Simulation summary

r2SCAN gives AlInMg2 (P4/mmm, #123) a bulk elastic modulus of 53 GPa.
r2SCAN gives AgZnPO4 (P21/c) a bulk elastic modulus of 69 GPa.
r2SCAN predicts that ScTi2Cu4 (I4/mmm) has a bulk elastic modulus of 131 GPa.
r2SCAN predicts that TiScY2Ge2 (Pccm, #49) has a bulk elastic modulus of 83 GPa.
r2SCAN gives Y3CeN4 (Pm-3m, #221) a bulk elastic modulus of 152 GPa.
r²SCAN+rVV10 predicts that Al2Bi2Ag2S3Cl8 (P-62c, #190) has a bulk elastic modulus of 25 GPa.
PET-OMat-S (machine-learned potential) gives Ti6ZrGe4 (R-3m, #166) a bulk elastic modulus of 122 GPa.
r2SCAN gives ZnH2C4O4 (C2/c) a bulk elastic modulus of 16 GPa.
r2SCAN predicts that ZnPd2IrMn2 (P4/mmm, #123) has a bulk elastic modulus of 163 GPa.
r2SCAN predicts that In6CuSr (P4/mmm, #123) has a bulk elastic modulus of 49 GPa.
SevenNet-l3i5 (machine-learned potential) predicts that Ni2ScGe2 (I4/mmm, #139) has a bulk elastic modulus of 116 GPa.
r2SCAN gives Al2Ga5Ag (P1, #1) a bulk elastic modulus of 69 GPa.
r2SCAN gives Ga2MoTi3 (P-3m1, #164) a bulk elastic modulus of 153 GPa.
r2SCAN gives Sc4Ni2CuZn (R-3m) a bulk elastic modulus of 102 GPa.
r2SCAN gives Nb3AsP6O24 (R3, #146) a bulk elastic modulus of 53 GPa.
r2SCAN predicts that RhIr2 (Immm) has a bulk elastic modulus of 349 GPa.
r2SCAN predicts that IrNi4Ca2Ge3 (P-4m2, #115) has a bulk elastic modulus of 121 GPa.
r2SCAN gives Ni6MgSi4 (P-6m2, #187) a bulk elastic modulus of 180 GPa.
EAM (force field) predicts that Ag2Mo (Immm, #71) has a bulk elastic modulus of 119 GPa.
r2SCAN gives Ca4Li4Si2S5 (P-3m1, #164) a bulk elastic modulus of 56 GPa.
r2SCAN gives L12 MnPt3 (Pm-3m) a bulk elastic modulus of 229 GPa.
EAM (force field) predicts that AgPtMo6 (Pm-3, #200) has a bulk elastic modulus of 237 GPa.
PBEsol predicts that rock-salt hafnium mononitride (Fm-3m, #225) has a bulk elastic modulus of 292 GPa. Measurements on HfN (Fm-3m) find a bulk modulus of 260 GPa.
r²SCAN+rVV10 predicts that FeBa12Si3S20 (Pm, #6) has a bulk elastic modulus of 46 GPa.
r²SCAN+rVV10 gives Ga2BaSe4 (Fddd, #70) a bulk elastic modulus of 36 GPa.
PET-OMat-S (machine-learned potential) predicts that CaKClBr2 (Cmcm, #63) has a bulk elastic modulus of 18 GPa.
r2SCAN gives SnCrAgSe2S2 (Imm2, #44) a bulk elastic modulus of 70 GPa.
r²SCAN+rVV10 predicts that Ge4Se3S (P-1) has a bulk elastic modulus of 29 GPa.
r2SCAN predicts that Nb3Ti3GeSi2 (P-62m, #189) has a bulk elastic modulus of 174 GPa.
r²SCAN+U predicts that VLi2O3 (C2/c, #15) has a bulk elastic modulus of 93 GPa.
r²SCAN+rVV10 predicts that Bi3Te2Se (P-3m1) has a bulk elastic modulus of 34 GPa.
r2SCAN gives RhLa2Si3 (P6/mmm, #191) a bulk elastic modulus of 100 GPa.